Compound; Symmetry; Case; Theory; Remark; Result; experiment
TiWSi (titanium tungsten silicide); #62; -; r²SCAN; -; "real permittivity ε′ at 633 nm 6.2; dielectric loss factor ε″ at 633 nm wavelength 24"; -
intermetallic Fe₂PtNi₂; #99; -; MACE-MPA-0 (machine-learned potential); -; "shear modulus (VRH average) 73.90 GPa; Young's modulus (Voigt–Reuss–Hill average) 196.2 GPa; C11 316.5 GPa; C12 78.26 GPa; C13 164.1 GPa; C33 262.5 GPa"; -
galena (PbS); Fm-3m; -; r²SCAN+rVV10; -; "bulk-to-shear modulus ratio 1.84; longitudinal wave velocity 3.72 km/s; transverse acoustic velocity 2.09 km/s; vm 2.33 km/s; Debye temperature TD 233 K; minimum lattice contribution to the thermal conductivity 0.50 W m-1 K-1"; longitudinal speed of sound 3.649 km/s (295 K, Voigt-Reuss-Hill average of measured elastic constants), transverse speed of sound 1840 m/s (cubic, 298 K), mean speed of sound 2.128 km/s, Debye temperature 227 K (cubic, single crystal)
TlAgTe₂ (thallium silver telluride); #119; -; revPBE; -; average volume per atom 31.5 Å3/atom; volume 29.23 Å³/atom (diffraction)
BiAsTe3; P21/m; -; HSE06 + spin-orbit coupling; -; "lowest principal conductivity over scattering time at 300 K without doping 0.0013 ×10¹⁸ per Ω m s; lowest principal conductivity over scattering time at 600 K without doping 0.17 ×10¹⁸ per Ω m s; lowest principal conductivity over scattering time at 900 K without doping 0.99 ×10¹⁸ per Ω m s"; -
CsRb₂PuBr₅ (cesium rubidium plutonium bromide); #71; -; r²SCAN+rVV10; -; E_form -1.90 eV/atom; -
amorphous Nb2O5; -; Sb on Nb's site; HSE; "this method missed its lab check; a learned potential made the glass; only 3 of 6 sites gave a value"; σ of the vertical level E − EV over sites, q = +1 → 0 0.10 eV; -
Ba3CdCo2O6; C2; temperature: 500, grain: 50; Boltzmann equation in r²SCAN+U; without scattering by spins; "average lattice thermal conductivity at 500 K from the Boltzmann transport equation with r2SCAN+U 1.16 W m-1 K-1; κ_lat along the lowest-conductivity axis (T = 500 K, BTE, r²SCAN+U) 0.98 W m-1 K-1; lattice thermal conductivity anisotropy κ_max/κ_min at 500 K (r2SCAN+U, BTE) 1.37; orientationally averaged lattice thermal conductivity κ_lat including grain-boundary scattering (d = 50 nm, T = 500 K, r²SCAN+U, BTE) 0.96 W m-1 K-1"; -
Sr₇Mn₄O₁₅ (strontium manganese oxide); #14; -; r²SCAN+U; -; valence-band separation Ev1 − Ev2 within the VBM spin channel 0.00 eV; -
Ba₂SeS₆; #2; -; r²SCAN+rVV10 shifted to the HSE06 gap; -; "principal refractive index at 589 nm (35° from a) 2.44; refractive index for 589 nm light polarised at an angle of 47° to the b-axis 2.66; refractive index for 589 nm light polarised at an angle of 43° to the b-axis 3.04"; -
CaZnOS; P63mc; F on S's site; r²SCAN with HSE06 band edges; further charges may be stable; emission linewidth at 300 K for hole capture by the -1 charge state 0.63 eV; -
La₆OsI₁₀ (lanthanum osmium iodide); #2; (010) surface plane, terminated by I over I and LaI, from the bulk band edges; r²SCAN+rVV10; -; surface electron affinity (EA) 3.75 eV; -
intermetallic La₈Ir₃PdAu₄; #166; -; r²SCAN; -; "number of electrons in occupied 4d states per Pd atom 9.2; occupied Pd 4d band center relative to the Fermi level -3.58 eV; number of electrons in occupied 5d states per Au atom 9.6; occupied Au 5d band center relative to the Fermi level -4.99 eV"; -
Ru2PtNiAl4; R-3m; (11-20) surface, 10.5 Å film; HSE; doubtful: it includes the strain energy of another functional's geometry; surface energy γ 2.02 J/m2; -
CsClO2; Cmcm; -; r²SCAN; -; "rigidity modulus 6.8 GPa; tensile modulus 17.9 GPa; Poisson coefficient 0.33; theoretical density 3.60 g/cm³; B 16.0 GPa; universal anisotropy 0.66"; -
β-Ga₁.₅Al₀.₅O₃–β-Al₀.₅In₀.₂₅Ga₁.₂₅O₃ heterointerface, pseudomorphic on β-Ga₂O₃(2̄01); -; -; a dielectric-dependent hybrid + spin-orbit coupling; this method failed a lab check: barrier for holes; valence band offset Ev(β-Ga1.5Al0.5O3) − Ev(β-Al0.5In0.25Ga1.25O3) -0.164 eV; -